First-principles data

PBEsol gives the (210) surface plane of TiRhAs (Pnma) an E_vac − E_F of 4.4 eV.
r²SCAN with HSE06 band edges predicts that Cu_Li in alpha-Li2O has a trap depth E_c − E_t (+/2+) of 6.42 eV, a trap level E_t − E_v (0/+) of 1.85 eV, a trap depth E_c − E_t (0/+) of 4.80 eV and a trap level E_t − E_v (−/0) of 6.64 eV.
r2SCAN predicts that BaSn2O3 (C2) has a powder SHG coefficient of 4.59 pm/V, a maximum second-order NLO coefficient d for co-polarized fundamental and SH waves of 7.70 pm/V and a Miller's rule coefficient Δ of 0.073 pm/V.
r2SCAN predicts that EuAu2Si2 (I4/mmm) has a Eu 5d orbital occupancy per atom of 1.9, a centre of gravity of the occupied Eu 5d states with respect to the Fermi energy of -3.54 eV, a Eu 4f orbital occupancy per atom of 6.8, a centre of gravity of the occupied Eu 4f states with respect to the Fermi energy of -0.37 eV, an Au 5d orbital occupancy per atom of 9.6 and a centre of gravity of the occupied Au 5d states with respect to the Fermi energy of -5.43 eV.
PBEsol predicts that α-Ti (P63/mmc) has a mean atomic volume of 17 Å^3/atom. Experiment gives it a volume of 17.64 Å³/atom (diffraction).
r²SCAN+rVV10 gives a film of rock-salt NdN(100) on kesterite Cu2ZnSnS4(001), fit 2 a work per unit area to separate the interface into two free surfaces of 1.63 J/m^2 and a minimum distance across the interface d_min of 1.93 Å.
r²SCAN+rVV10 predicts that Tl2HoErSe4 (P2/m) has a nearest-neighbour Er–Se distance of 2.84 Å, a nearest-neighbour Ho–Se distance of 2.85 Å and a nearest-neighbour Tl–Se distance of 3.28 Å.
r²SCAN+rVV10 predicts that amorphous 52.5HfO2·38.3SiO2·9.3Al2O3 (remark: a learned potential made the glass) has a harmonic vibrational heat capacity per unit mass at 500 K of 0.470 kJ/(kg K) and a harmonic vibrational heat capacity per unit mass at 600 K of 0.492 kJ/(kg K).
r²SCAN+rVV10 gives a film of chalcopyrite MgGeP2(001) on hexagonal MoSe2(0001) a work per unit area to separate the interface into two free surfaces of 0.327 J/m^2, a minimum distance across the interface d_min of 2.97 Å and a dipole-induced potential shift at the interface of 0.0120 eV.
r2SCAN gives V3Ni7 (C2/m) a modulus of rigidity (G) of 101 GPa and a Young's modulus of 264 GPa.
r²SCAN+DMFT at 600 K with J = 0.85 eV and a fixed double counting, paramagnetic gives Nb2MnPd (I4/mmm) (j: 0.85, double counting: fixed, bands: r2scan, kelvin: 600) a DMFT-calculated electronic gap of the paramagnet of 0.0 eV, a largest long-lived local moment along one axis in paramagnetic DMFT of 1.50 Bohr magnetons and a largest equal-time local moment along one axis in DMFT of 2.53 Bohr magnetons.
r²SCAN+rVV10 gives a film of hexagonal Zr5Al3C(10-10) on hexagonal InGaO3(0001) a minimum distance across the interface d_min of 1.75 Å and a dipole-induced potential shift at the interface of 0.537 eV.
r2SCAN gives Nb2PtAu (P4/mmm) a bulk modulus K of 218 GPa.
r2SCAN predicts that Y3Rh9Sn3B2 (P-62m) has a DOS at the Fermi level of 0.31 per eV per atom.
r²SCAN+rVV10 predicts that amorphous 76.7HfO2·19.7MgO·3.6Al2O3 (remark: a learned potential made the glass) has a harmonic vibrational heat capacity per unit mass at 100 K of 0.124 kJ/(kg K), a harmonic vibrational heat capacity per unit mass at 150 K of 0.189 kJ/(kg K), a harmonic vibrational heat capacity per unit mass at 200 K of 0.241 kJ/(kg K), a harmonic vibrational heat capacity per unit mass at 250 K of 0.281 kJ/(kg K), a harmonic vibrational heat capacity per unit mass at 300 K of 0.310 kJ/(kg K) and a harmonic vibrational heat capacity per unit mass at 400 K of 0.347 kJ/(kg K).
r²SCAN's bands fitted to HSE06's (with spin-orbit coupling) gives Zr2FeNiSb2 (I-42d) (temperature: 600, bands: hse06, doping: 21) a bandgap of the input band structure (HSE06 with spin-orbit coupling, negative if the bands overlap) of 0.91 eV.
r²SCAN shifted to the HSE06 gap predicts that Na3Sr2SbO6 (C2/m) has a long-wavelength refractive index of 1.74, an optical permittivity ε_opt of 3.04, an optical constant n at 589 nm of 1.77, a long-wavelength birefringence of 0.043, a refractive-index anisotropy at 589 nm of 0.046 and an Abbe number (ν_d) of 34.
r2SCAN gives AgAlSe2 (P3m1) (using the AgAlS2 cell parameters) a low-frequency dielectric constant of 13.
HSE06 predicts that Ba2CuZnO4 (P4/mmm) has an optical permittivity ε_opt of 3.93, a n of 1.98, a Δn of 0.026, a reflectance R (hν < E_g) of 0.109 and an α_e of 16.5 Å³ per formula unit.
r²SCAN+U fit to orders, Monte Carlo predicts that MgMn2SnO6 (R3) (transition: Curie) has a Curie temperature from exchange parameters fitted to energies of magnetic configurations of 175 K.
PBEsol predicts that ordered Mg0.5Hg0.5O (R-3m) (uniaxially strained by +1% along [1-100]) has a theoretical E_gap of 1.8 eV.
LDA gives SrIrGe3 (I4mm) (remark: doubtful: it includes the strain energy of another functional's geometry) a heat of formation of -0.6 eV atom⁻¹.
r²SCAN+rVV10 shifted to the HSE06 gap predicts that CuUCl6 (C2/m) has a refractive index (589 nm, 55° from c) of 2.25, a refractive index n_b at 589 nm of 2.03 and a 589 nm refractive index along an indicatrix axis inclined at 35° to a of 4.26.
MACE-MPA-0 (machine-learned potential) predicts that Ni2AgIn4 (R-3m) has a mean atomic volume of 21 Å^3/atom.
PBE0 predicts that Sr4N2HCl (R-3m) (remark: without LO-TO splitting) has a maximum zone-center phonon frequency (no LO-TO splitting) of 775 cm⁻¹.
r²SCAN+rVV10 gives CsLiB2Br8 (R-3) an E_hull of 15 meV/atom, a crystal binding energy relative to isolated atoms of 3.26 eV atom⁻¹ and a crystal density of 4.03 g cm⁻³.
r2SCAN predicts that Sc2FeGe2 (Pbam) has a partial DOS of Sc 3d states at E_F per eV and Sc atom of 0.59, a partial DOS of Fe 3d states at E_F per eV and Fe atom of 0.54, a partial DOS of Ge 4s states at E_F per eV and Ge atom of 0.015 and a partial DOS of Ge 4p states at E_F per eV and Ge atom of 0.14.
r²SCAN+U gives RbCuF3 (I4/mcm) a maximum integrated spin magnetization within an atomic sphere of 0.78 Bohr magnetons and a total energy of the lowest non-AM ordering minus that of the lowest AM ordering of -5.7 meV per magnetic atom.
r2SCAN predicts that LaYIn (P6_3/mmc) has a position of the reflectivity dip of 740 nm and a reflectivity at the dip of 50 %.
r2SCAN predicts that La2RhPdAu (P21/m) has an interband contribution to ε_2 at 0.5 eV of 61, an interband contribution to ε_2 at 0.75 eV of 39, an interband contribution to ε_2 at 1 eV of 28, an interband contribution to ε_2 at 1.25 eV of 20, an interband contribution to ε_2 at 1.5 eV of 19 and an interband contribution to ε_2 at 2 eV of 17.
SCAN+rVV10 gives CrRh3 (Pm-3m) a theoretical E_gap of 0.0 eV.
r²SCAN with HSE06 band edges predicts that O_Cl in Suzuki-type Na6CdCl8 (24e Wyckoff site, (x, y, z) = (0.24, 0, 0)) has a number of unpaired electrons (q = +2) of 1, a number of unpaired electrons (q = +1) of 0.00, a number of unpaired electrons (q = 0) of 1 and a number of unpaired electrons (q = -1) of 0.00.